Calculated properties

| compound | space group | case | method | remark | result | lab value |
|---|---|---|---|---|---|---|
| Ti4N3O | Cmmm | - | MACE-MPA-0 (machine-learned potential) | - | cell volume per atom 9.7 A^3/atom | - |
| AsPO4 | Pnma | - | r2SCAN+rVV10 and r2SCAN | - | Raman shift of the strongest line 580 cm-1; percent of the area under the Raman spectrum due to the strongest band 19; scattering efficiency per unit path length and solid angle of the strongest Raman peak 120 ×10⁻⁹ per cm per sr; differential Raman cross section per unit volume summed over all lines 640 ×10⁻⁹ per cm per sr; orientationally averaged clamped-ion permittivity 3.24 | - |
| amorphous Si–Ca–O (30.8 at.% Si, 3.8 at.% Ca and 65.4 at.% O) | - | - | r2SCAN+rVV10 | a learned potential made the glass | phonon heat capacity C_v(500 K) in the harmonic approximation 0.955 kJ/(kg K); phonon heat capacity C_v(600 K) in the harmonic approximation 1.02 kJ/(kg K) | - |
| BaBi2O4 | R-3m | sheet, 1 layer | r2SCAN+D3(BJ) | - | cleavage energy E_cl 0.34 J/m2 | - |
| Zn3Pb5S8 | Pm | - | HSE06 hybrid DFT | - | average distance from the Pb site to its 4 nearest neighbors 2.893 angstrom | - |
| YZrAs2 | R-3m | - | r2SCAN meta-GGA | - | incompressibility 103 GPa | - |
| gamma′-Ni3Al | Pm-3m | - | vdW-DF-cx | - | isotropic shear modulus 94.4 GPa; E (polycrystalline average) 244 GPa; polycrystalline Poisson's ratio ν 0.295; second-order elastic constant C11 268 GPa; second-order elastic constant C12 164 GPa; second-order elastic constant C13 164 GPa | shear modulus 77 GPa (γ', polycrystalline average), Young's modulus 203.1 GPa (cubic L12, ceramic, 300 K), Poisson's ratio 0.305 (polycrystal, 298 K), C11 223 GPa (L1_2, single crystal, 298 K), C12 147.9 GPa (single crystal, 300 K) |
| Zr3NbCN3 | P4/mmm | - | MACE-MPA-0 (machine-learned potential) | without LO-TO splitting | highest phonon wavenumber at q = 0 (without LO–TO splitting) 443 cm-1 | - |